PtPd5As (P4/mmm, #123) by MACE-MPA-0 (machine-learned potential) → compression modulus 160 GPa
PtCu9Au2 (P4/mmm, #123) by DFT-r2SCAN → average Bader volume of Pt 17.8 Å3, average Bader volume of Cu 11.1 Å3, average Bader volume of Au 18.0 Å3
rosiaite-type MnSb2O6 by r2SCAN+U → magnetic moment per atom 0.00 Bohr magnetons per atom [experimental value: saturation moment per atom = 0.5444 μB (powder, in a saturating field, 2.4 K, pulsed-field magnetisation up to 25 T)]
In2O3 (Ima2, #46) by DFT-HSE06 → theoretical min. direct gap 1.97 eV, calculated density 7.24 g/cm^3, energy relative to the most stable decomposition products 146 meV per atom [experimental value: In2O3 (cubic, Ia-3): band gap = 2.8 eV (direct); In2O3 (cubic, Tl2O3 type, Ia-3): density = 7.143 g/cm³]
La5CoRe3O16 (P-1, #2) by r2SCAN+U → C24 -1.3 GPa, C25 6.7 GPa, C26 -8.8 GPa, C34 -4.4 GPa, C35 2.8 GPa, C36 -12.0 GPa
Pd3Ag3Au2 (Immm, #71) by DFT-r2SCAN → density of states at the Fermi level with spin-orbit coupling 0.27 per eV per atom
Au2O(SeO3)2 (Pba2) by r2SCAN and r2SCAN+rVV10 (remark: signs depend on the cell's orientation) → ionic part of the EO coefficient r33 -1.03 pm/V, ionic part of the EO coefficient r42 -0.36 pm/V, ionic part of the EO coefficient r23 -0.35 pm/V, ionic part of the EO coefficient r51 0.02 pm/V, ionic part of the EO coefficient r13 0.23 pm/V
Sm6Ge3Se14 (P3, #143) by DFT-HSE06 (remark: 4f levels left out) → theoretical energy band gap 1.71 eV
Pd5HgAs (P4/mmm, #123) by DFT-r2SCAN → number of electrons in occupied 4p states per As atom 3.4, EF-referenced center of mass of the occupied As 4p partial DOS -4.86 eV
Ba2BiInO6 (Fm-3m), holes by HSE06 + SOC → Seebeck coefficient at 300 K and a carrier concentration of 1e+18 cm⁻³ 666 uV/K, Seebeck coefficient at 300 K and a carrier concentration of 1e+19 cm⁻³ 468 uV/K, Seebeck coefficient at 300 K and a carrier concentration of 1e+20 cm⁻³ 273 uV/K, Seebeck coefficient at 300 K and a carrier concentration of 1e+21 cm⁻³ 106 uV/K
Ba2AgAuIn (Pmmn, #59), superlattice with a 2 + 2 repeat by DFT-r2SCAN → average distance from Au to its 10 nearest neighbors 3.311 Å
LiLa4AuO8 (Cmmm, #65), absolute temperature 300 K by DFT-r2SCAN → κL,a 5.7 W m⁻¹ K⁻¹, κ_lat (b axis) 3.5 W m⁻¹ K⁻¹, κ_lat (c axis) 5.5 W m⁻¹ K⁻¹
ScReSi (Pnma) by DFT-r2SCAN → cell volume per atom 15.9 Å3/atom
SrMg5P4 (P-3m1, #164) by r2SCAN shifted to the HSE06 gap → theoretical onset–gap separation (E_onset − E_gap) 0.85 eV, energy at which direct absorption first reaches 10 per micrometre 2.94 eV, linear absorption coefficient (direct transitions, 589 nm) 0.00 per μm, photovoltaic efficiency limit of a 0.5 μm film from direct optical transitions 5.4 %
Ca4Sb2S (I-42d, #122), Te_Sb, substituted fraction x = 1/8 by DFT-r2SCAN → M_tot per cell 1 μ_B, max. atomic spin moment ms 0.075 μ_B
La6CrGe2S14 (P1) by DFT-r2SCAN → magnetic moment per atom 0.00 Bohr magnetons per atom
BaHgSe2 (Amm2, #38), uniaxial strain ε = -1% along [100] by EV93 → relative permittivity εr (electronic contribution, averaged over directions) 6.650, long-wavelength index of refraction (isotropic average) 2.579
WC-type NbN (P-6m2, #187), uniaxial strain ε = -3% along [11-20] by DFT-r2SCAN → lattice parameter a 2.952 Å, cell parameter along the c axis 2.887 Å, calculated density 8.319 g/cm^3, mean nearest-neighbour distance 2.211 Å, shortest center-to-vertex distance in the Nb coordination polyhedron 2.211 Å, maximum distance from Nb to its first-shell neighbors 2.240 Å [experimental value: unstrained NbN (WC type, P-6m2): a = 2.95 Å (Nb-rich limit of homogeneity range); unstrained NbN (phase not stated): density = 8.26 g/cm³ (pycnometry)]
MgHgSe2 (Pmn21), temperature: 600, bands: hse06, carriers: electrons, doping: 19 by AMSET without the carriers' screening of phonons (r2SCAN's bands fitted to HSE06's, with spin-orbit coupling) → AMSET thermopower at n = 10¹⁹ cm⁻³ and T = 600 K -158 uV/K, maximum n-type power factor at 600 K (AMSET) 2.6 μW/(cm K²), maximum n-type power factor along the best axis at 600 K (AMSET) 3.0 μW/(cm K²), thermoelectric power factor (PF) anisotropy ratio, best/worst axis, with electron doping optimised for the best axis (AMSET, T = 600 K) 1.3, zT_max (n-type, 600 K, assumed κ_lat) 0.14
Y2Pd2Si (C2/c, #15) by DFT-r2SCAN → density of states at the Fermi level 0.39 per eV per atom
a-Ge28Te22Se7S43 (at.%) by r2SCAN+rVV10 (remark: a learned potential made the glass) → harmonic cV at 500 K 0.356 kJ/(kg K), harmonic cV at 600 K 0.359 kJ/(kg K)
Sc3BiSeTe5 (Cm, #8), biaxially strained by +2% in the (100) plane, cell otherwise fixed by DFT-HSE06 → theoretical energy band gap 1.38 eV
Pd3Bi (Pmmn) by DFT-r2SCAN → density of states at the Fermi level 0.49 per eV per atom
Mg2RhIrO6 (R3, #146) by DFT-r2SCAN → C15 -3.6 GPa